DFT results

orthorhombic ZnAu2 (Cmc21, No. 36) / GGA-PBEsol / atomic volume: 16.4 Å³/atom
monoclinic HoPmNa2Se4 (P2/m, No. 10) / r2SCAN+rVV10 / atomic volume: 25.6 Å³/atom
cubic Cu16Mg6Si7 (Fm-3m, No. 225) / r²SCAN / atomic volume: 13.4 Å³/atom [lab value: volume = 13.63 Å³/atom (diffraction)]
tetragonal Zn2PdNi (P4/mmm, No. 123) / r²SCAN / atomic volume: 12.8 Å³/atom
trigonal Hf2Te5 (P-3m1, No. 164) / r²SCAN / atomic volume: 33.1 Å³/atom
cubic Al3Fe2Si (Fd-3m, No. 227) / BEEF-vdW / atomic volume: 12.9 Å³/atom
rhombohedral TiSe2 (R-3m, No. 166) / rev-vdW-DF2 / atomic volume: 21.8 Å³/atom [lab value: TiSe2 (P-3m1): volume = 21.80 Å³/atom (diffraction)]
Cu2HgIn2Se3S2 (Cm) / BEEF-vdW / atomic volume: 25.5 Å³/atom
orthorhombic Al7FeNb2Ti2 (Imm2, No. 44) / GGA-PBEsol / atomic volume: 15.1 Å³/atom
monoclinic RuTbSr2O6 (P21/c, No. 14) / r²SCAN / atomic volume: 13.8 Å³/atom [lab value: volume = 13.80 Å³/atom (diffraction)]
rhombohedral Ir3CaGe7 (R-3c, No. 167) / r²SCAN / atomic volume: 16.9 Å³/atom
Yb4YO(BO3)3 (Cm) / r²SCAN / atomic volume: 12.5 Å³/atom